DFT results

Crystal; Space group; System; observed; Theory; Result
rock-salt NbC; -; external pressure of 2 GPa; NbC (Fm-3m) at ambient pressure: bulk modulus = 300 GPa (room-temperature experiment of Brown et al. 1966); PET-OMAD-S (machine-learned potential); bulk modulus 273 GPa
LiLa2HO3; Immm; -; density = 6.4 g/cm³ (orthorhombic, approximate value); r2SCAN+rVV10; "density 6.45 g/cm³; energy above competing phases -34 meV/atom; cohesive energy 5.84 eV/atom"
Mn(OH)₃; Cc; -; -; r2SCAN+U+rVV10; volume 7.4 Å³/atom
NaGd2F7; P21; -; -; GGA-PBE; volume 13.9 Å³/atom
LiN₃; R3̄m; -; LiN3 (C2/m): formation enthalpy = 10.8 kJ/mol (298 K); SevenNet-l3i5+D3(BJ) (machine-learned potential); energy of formation -0.27 eV/atom
Ba₂HfTiO₆; Fm3̄m; -; -; a calculation of effective masses (r2SCAN on HSE06's structure, without spin-orbit coupling); "mean hole mass 2.028 mₑ; density-of-states mass of the electrons 2.924 mₑ; electron mass in the lightest direction 0.80 mₑ; electron mass in the heaviest direction 0.80 mₑ; electrons' distance to the next band at their edge 0.00 eV; density-of-states mass of the holes 6.773 mₑ"
clinopyroxene NaGe₂VO₆; -; -; -; r2SCAN+rVV10; "density 4.60 g/cm³; energy above competing phases 0 meV/atom; cohesive energy 5.27 eV/atom"
RbCdGeAs2; P-1; -; -; HSE; theoretical band gap 1.32 eV
In₂GaAsSb₂; I4̄m2; -; -; r²SCAN; "density 5.548 g/cm³; mean distance to the nearest neighbour 2.672 Å; lattice constant a 4.428 Å; lattice constant c 18.86 Å; mean distance from the Ga site to its 4 nearest neighbours 2.673 Å"
wurtzite ZnS; -; -; band gap = 3.91 eV (2H, 2 K, gap at Gamma); GW (G0W0 from PBE); theoretical band gap 3.44 eV
Lu₂MgOs(100) surface; Fm3̄m; -; -; r2SCAN+rVV10; work function 3.28 eV
ScGaN₂; P3m1; -; -; GGA-PBEsol; "lattice constant a 3.359 Å; lattice constant c 5.235 Å; density 4.633 g/cm³; mean distance to the nearest neighbour 1.984 Å; shortest distance from Ga to its first shell of neighbours 1.943 Å; longest distance from Ga to its first shell of neighbours 2.013 Å"